MnRh2Te4 (space group Fd-3m) by r2SCAN+rVV10 → mean Bader basin volume (Mn) 17.5 Å³, mean Bader basin volume (Rh) 17.6 Å³, mean Bader basin volume (Te) 30.8 Å³
rhombohedral B3 O9 Sr3 V1 (space group R-3, rhombohedral) by DFT-HSE06 → calculated least direct gap 3.24 eV
VPd2Pt8 (space group C2/m) by DFT-r2SCAN (remark: metallic, and in good metals electrons carry most of the heat) → bulk over shear modulus 2.97, longitudinal sound speed 4.37 km/s, transverse sound speed 2.11 km/s, mean sound speed 2.37 km/s, Debye temperature 286 K, minimum lattice thermal conductivity 0.79 W/(m K)
orthorhombic Cs1 Pd1 S3 U1 (space group Cmcm, orthorhombic) by r2SCAN+rVV10 → nearest neighbours (Pd–S) 2.40 Å, nearest neighbours (U–S) 2.67 Å, nearest neighbours (Cs–S) 3.49 Å
Bi2Te3 (space group R3m) by rVV10 → volume 37 Å³ per atom [experiment: Bi2Te3 (R-3m): volume = 33.87 Å³/atom (diffraction)]
orthorhombic Cs1 Se3 Tb1 Zn1 (space group Cmcm, orthorhombic), barium-on-cesium substitution, in the growth limit that most favours this defect by r2SCAN+rVV10 with HSE06 band edges → formation energy with Fermi level in mid gap 0.44 eV
rhombohedral In2 Te6 Zn3 (space group R3, rhombohedral), temperature: 600 K by r2SCAN+rVV10 → lattice thermal conductivity (a) 1.6 W/(m K), lattice thermal conductivity (b) 1.6 W/(m K), lattice thermal conductivity (c) 1.5 W/(m K)
Ta3Nb2Fe (space group Cmmm), spins alternating (010) planes by DFT-PBEsol → density of states within about 0.4 eV of the Fermi level 0.942 states/eV per atom, largest spin moment on one atom 0.526 μB, energy relative to the ferromagnetic start -5.65 meV per Fe atom